Simulation summary

We ran DD-r2SCANH on YGeTaO₆ (No. 149) and found that its calculated min. direct gap is 6.090 eV and its median optical transition energy E_med is 11.82 eV.

When Sn2Pb2GeSTe4 (Imm2) (+1% biaxial strain in the (001) plane, other dimensions held) is calculated with HSE06@PBE, the calculated min. direct gap is 0.980 eV.

We ran PBEsol on HgPbF₆ (No. 148) (constrained to the HgSnF₆ lattice) and found that its calculated min. direct gap is 1.319 eV.

When ordered InP₀.₂Sb₀.₈ (No. 82) (pressurized to 3 GPa) is calculated with CAM-B3LYP, the calculated min. direct gap is 2.801 eV.

We ran HSE06 on Pb₂Zn₂S₃Te (No. 38) (pressurized to 3 GPa) and found that its calculated min. direct gap is 1.578 eV.

We ran evGW0@r2SCAN on CaSrTi₂O₆ (No. 121) (pressurized to 4 GPa) and found that its calculated min. direct gap is 4.298 eV.

When PbCu₂O₂ (No. 141) is calculated with HSE06, the calculated min. direct gap is 2.016 eV. Measurements on PbCu2O2 (C2/c) find a band gap of 1.7 eV (powder, optical measurement).

We ran HSE06 on Na₄HClBr₂ (No. 10) and found that its calculated min. direct gap is 5.000 eV and its reciprocal of the direction-averaged inverse hole effective mass is 2.126 m₀.

When KBiSe₂ (No. 160) (pressurized to 3 GPa) is calculated with PBEsol, the calculated min. direct gap is 1.385 eV. In experiments on KBiSe2 (alloy, Fm-3m) at ambient pressure, the band gap is 0.84 eV (diffuse reflectance).

When CaC₂ (No. 139) (pressurized to 8 GPa) is calculated with r2SCAN, the calculated min. direct gap is 2.294 eV.

When Sn2SiS3Se3 (P3m1) is calculated with DD-r2SCANH, the calculated min. direct gap is 1.966 eV.

When AgCu₂PS₄ (No. 31) (+2.4% strain along [010], no Poisson relaxation) is calculated with GW (G0W0 from HSE06), the calculated min. direct gap is 2.460 eV.

When Pb3CdS4 (R-3m) is calculated with WC, the calculated min. direct gap is 0.574 eV.

When LiHg₂AlSe₄ (No. 82) is calculated with DD-RSH-CAM, the calculated min. direct gap is 2.172 eV.

We ran HSE06 on MgZn₃SeTe₃ (No. 160) and found that its calculated min. direct gap is 2.311 eV.

We ran rVV10 on thiourea (CH₄N₂S) (No. 62) (pressurized to 4 GPa) and found that its calculated min. direct gap is 2.940 eV.

When B₃As₂Sb (No. 44) is calculated with r2SCANh, the calculated min. direct gap is 2.087 eV.

When rock-salt AlN (+1.2% (001) biaxial strain) is calculated with HSE06, the calculated min. direct gap is 7.003 eV. Experimentally, AlN (F-43m) has a smallest direct gap of 5.93 eV (film, spectroscopic ellipsometry).

When ordered Ge₀.₃₇₅Si₀.₆₂₅ (No. 42) is calculated with HSE06, the calculated min. direct gap is 1.228 eV.

We ran HSE06 on CdZn4S3Te2 (R3m) (-0.75% biaxial strain in the (11-20) plane) and found that its calculated min. direct gap is 1.282 eV, its strain energy per atom is 0.898 meV/atom and its mean biaxial stress (tension positive) is -0.784 GPa.

We ran B3PW91 on half-Heusler HfIrBi (No. 216) (remark: doubtful: the run may have ended in a false, metastable or unconverged electronic or spin state) and found that its calculated min. direct gap is 0.232 eV.

We ran PBEsol on ordered Si₁.₅Ge₀.₅C (No. 36) and found that its calculated min. direct gap is 1.340 eV.

When Na₃InCl₆ (No. 148) is calculated with HSE06, the calculated min. direct gap is 5.238 eV.

We ran B3LYP on Cd₂BiPS₆ (No. 36) and found that its calculated min. direct gap is 2.360 eV.

When InGa₃PSb₃ (No. 25) is calculated with r2SCAN, the calculated min. direct gap is 0.214 eV.

We ran MN12-SX on GaAl4Sb3As2 (R3m) and found that its calculated min. direct gap is 0.561 eV.

When WSCl₄ (No. 2) is calculated with r2SCAN+D3(BJ), the calculated min. direct gap is 2.042 eV.

We ran vdW-DF2 on MnPbO₃ (No. 148) and found that its calculated min. direct gap is 1.842 eV.

We ran GW (G0W0 from r2SCAN) on ZnAl2O4 spinel (Fd-3m) and found that its calculated min. direct gap is 6.894 eV.

We ran HSE06 on Ba₂ZnWO₆ (No. 225) (+3.6% (110) biaxial strain) and found that its calculated min. direct gap is 4.468 eV, its strain energy per atom is 26.01 meV/atom and its mean biaxial stress (tension positive) is 8.155 GPa.

We ran RS-DDH on pyrite-type GeN₂ (+1.5% biaxial (001) strain at constant perpendicular cell length) and found that its calculated min. direct gap is 3.881 eV.

We ran GW (G0W0 from r2SCAN) on B-Ta₂O₅ (No. 15) (uniaxial strain ε = +0.75% along [100]) and found that its calculated min. direct gap is 4.854 eV. As measured, unstrained Ta2O5 (Amm2) has a band gap of 4.0 eV (powder, diffuse reflectance).